crystal, space group, case, functional, result, measured
UK2O2Br4, C2/m, -, r²SCAN+rVV10, computed lowest direct bandgap 2.19 eV; computed band gap with SOC 1.92 eV, -
rubidium lanthanum plutonium oxide Rb3La3PuO8, R-3m, -, DFT-r2SCAN, computed lowest direct bandgap 1.35 eV, -
potassium sodium zinc oxide KNaZnO2, C2/c, -, DFT-r2SCAN, computed lowest direct bandgap 2.39 eV, -
barium manganese phosphide Ba2MnP2, Ibam, -, DFT-HSE06, computed lowest direct bandgap 1.26 eV, -
Cs4PdP2O8, P-1, -, DFT-HSE06, computed lowest direct bandgap 3.98 eV; computed band gap with SOC 3.94 eV, -
Mg7Si8O24, C2/m, -, DFT-HSE06, computed lowest direct bandgap 5.68 eV; computed band gap with SOC 5.68 eV, -
Ga2(HPO3)3·4H2O, P2_1, -, DFT-HSE06, computed lowest direct bandgap 7.44 eV; computed band gap with SOC 7.44 eV, -
BiRbGeS4, P2_1/c, -, r²SCAN+rVV10, computed lowest direct bandgap 2.21 eV; computed band gap with SOC 1.74 eV, BiRbGeS4 (monoclinic): band gap = 2.23 eV
mercury molybdenum oxide Hg8Mo3O13, P2/c, -, DFT-HSE06, computed lowest direct bandgap 2.29 eV; computed band gap with SOC 2.10 eV, -
Bi7O5F11, C2, with r2SCAN cell and atomic positions, CAM-B3LYP, computed lowest direct bandgap 8.26 eV, band gap = 4.05 eV (UV-vis diffuse reflectance)
AgNa2PS4, Pmn2_1, -, DFT-HSE06, computed lowest direct bandgap 3.04 eV; computed band gap with SOC 3.03 eV, -
InAlAs2, R3m, -, GW (G0W0 from r²SCAN), computed lowest direct bandgap 1.56 eV; VBM quasiparticle weight Z 0.77; quasiparticle renormalization factor Z at the CBM 0.79; computed band gap with SOC 1.46 eV; computed smallest direct gap including spin–orbit coupling (SOC) 1.46 eV, -
CH7F5N6O2S, P-1, -, DFT-HSE06, computed lowest direct bandgap 5.12 eV; computed band gap with SOC 5.12 eV, -
scandium gallium oxide ScGaO3, Pnma, -, DFT-HSE06, computed lowest direct bandgap 6.22 eV, -
cadmium palladium chloride CdPdCl4, P2_1/c, -, DFT-HSE06, computed lowest direct bandgap 2.70 eV; computed band gap with SOC 2.42 eV, -
calcium yttrium telluride CaY2Te4, P2/m, -, DFT-HSE06, computed lowest direct bandgap 1.22 eV; computed band gap with SOC 0.91 eV, -